Compound	Symmetry	Case	Method	Result	experimental value
α-Y2Si2O7	-	-1% [001] uniaxial strain	PET-OMAD-S (machine-learned potential)	cell volume per atom 11.8 Å³ per atom	unstrained Y2Si2O7 (P-1): volume = 11.89 Å³/atom (diffraction)
rhombohedral AgGaTe2	R3m	lattice fixed to that of AgInTe2	GGA-PBEsol	lowest optical-branch frequency at the BZ center (negative for an imaginary mode) 36.73 cm^-1	-